Computed values

MgZrO3 in R-3 by HSE06 hybrid DFT -> theoretical minimum direct band gap 6.342 eV
Ca2CrN3(100) in P-1, no. 2, d_slab = 4.7 Å by HSE06 hybrid DFT -> theoretical minimum direct band gap 1.934 eV
BeZn5Te6 in P3m1 by DFT-LDA -> theoretical minimum direct band gap 1.234 eV
Hf2La2O9Si in C2/m, no. 12, at the lattice parameters of La2Ti2SiO9 by HSE06 hybrid DFT -> theoretical minimum direct band gap 5.592 eV
AsOYZn(11-20) in R-3m, no. 166, d_slab = 7.8 Å by HSE06 hybrid DFT -> theoretical minimum direct band gap 1.887 eV; vs lab value: bulk AsOYZn (P4/nmm): band gap 1.9 eV (optical)
CuGaSe4Sn in I-4, no. 82, under biaxial strain of +2% in the (001) plane, other dimensions fixed by HSE06 hybrid DFT -> theoretical minimum direct band gap 1.581 eV, total energy per atom referenced to zero strain 3.847 meV/atom, average in-plane stress (tensile positive) 1.321 GPa
Mg2O6SrW in C2/m, no. 12, at the lattice parameters of Cd2SrWO6 by DD-RSH-CAM+SOC -> theoretical minimum direct band gap 5.216 eV
CdP2Si chalcopyrite, uniaxial [110] strain of +3.6%, laterally clamped by LMBJ -> theoretical minimum direct band gap 1.971 eV; vs lab value: unstrained CdP2Si (chalcopyrite, I-42d): smallest direct gap 2.71 eV (90 K, thermoreflectance)
AlWN3 in Pmc21 by HSE06 hybrid DFT -> theoretical minimum direct band gap 2.580 eV, median optical excitation energy 6.075 eV
2H-MoTe2 in P63/mmc, no. 194, +0.75% uniaxial deformation along [1-100] by HSE06 hybrid DFT -> theoretical minimum direct band gap 1.370 eV; vs lab value: unstrained MoTe2 (P63/mmc): smallest direct gap 1.03 eV (room-temperature photoluminescence)
Hg2MgSTe2 in I-4m2, no. 119, under biaxial strain of +0.5% in the (110) plane by r2SCAN meta-GGA -> theoretical minimum direct band gap 0.531 eV
YSc5AlN7 in R3m by SCAN -> theoretical minimum direct band gap 1.382 eV
O3PbZn2 in Immm, no. 71, at the lattice parameters of BaZn2O3 by MS2 -> theoretical minimum direct band gap 1.970 eV
alpha-SnS in Pnma, -2% uniaxial strain along [001] by DFT (PBEsol) (remark: doubtful: it relaxed to a cell whose proportions differ from the given one's by over 8%) -> theoretical minimum direct band gap 0.650 eV; vs lab value: unstrained SnS (alpha-SnS, orthorhombic Pnma): smallest direct gap 1.3 eV (single crystal, 300 K, spectroscopic ellipsometry)
F6HfLi2 in P-31m, no. 162, P = 3 GPa by HSE06 hybrid DFT -> theoretical minimum direct band gap 10.11 eV
Ge2PbTe3 in Cm, no. 8, under biaxial strain of +2% in the (001) plane by HSE06 hybrid DFT -> theoretical minimum direct band gap 1.216 eV